Formula, Symmetry, Case, Functional, Remark, Computed band gap [eV], experimental value
bcc W, -, "+2.25% uniaxial strain along [110], other dimensions held", HSE06, -, 0.00, "unstrained W (Im-3m): band gap = 0 eV (a metal, no gap)"
wurtzite-stannite SnHgAg₂Se₄, -, +1% uniaxial strain along [010], PBEsol, -, 0.00, -
LuCuO2, R-3m, -, HSE12s, -, 4.06, -
Ba3InTc2O9, P63/mmc, -, r2SCAN, -, 0.00, -
CuPmPBr, R-3m, -, HSE06, 4f levels left out, 1.26, -
ZnTlLiTe₂, C2/m, -, HSE06, -, 1.90, -
AgPdF₄, C2/m, "(100) surface plane, 3.6 Å film", SOGGA, -, 0.00, -
Ga₂Mg₃B₁₀, P6/mmm, -, r2SCAN, -, 0.00, -
InAuPd₄, C2/m, "(010) surface plane, 3.9 Å film", r²SCAN+SOC, -, 0.00, -
MnMgSi, P4/nmm, -, r²SCAN+rVV10, -, 0.00, -
HgAg₂SiTe₄, I-42m, -, r2SCAN, -, 0.19, -
CdSr₂Ge₂OS₆, P-42₁m, -, SCAN, -, 2.82, band gap = 2.95 eV (tetragonal)
FeRu5Sn6, C2/m, -, BEEF-vdW, -, 0.00, -
AlScBaTe₄, I-4, -, DD-r²SCANH with spin-orbit coupling, -, 2.37, -
gamma-TeO₂, -, -2.4% uniaxial strain along [100], PBEsol+D3, -, 2.90, "unstrained TeO2 (α, P41212): optical gap = 3.75 eV"
C₈H₂₀Cl₃NPd, C2/m, -, HSE06, -, 3.35, -
Nb6WSn, Pm-3, -, r2SCAN, -, 0.00, -
PdNi₃TiHf₂As₄, Pm, -, HSE06, -, 0.00, -
Cr₂CaO₄, Pnma, -, r²SCAN+U, -, 3.18, -
Fr₂AsIBr₄, I4mm, on the lattice of Fr2PIBr4, r²SCAN+SOC, -, 2.58, -
KAsS₂, P-3m1, -, HISS, -, 1.63, -
Ga₂S₃, Pbcn, -, HSE06, -, 1.58, Ga2S3 (Cc): band gap = 2.8 eV
V₂MnCaBa₂F₁₄, C2/c, -, HSE06, -, 3.60, -
C₁₆H₁₈FN, C2, -, HSE06, -, 3.47, -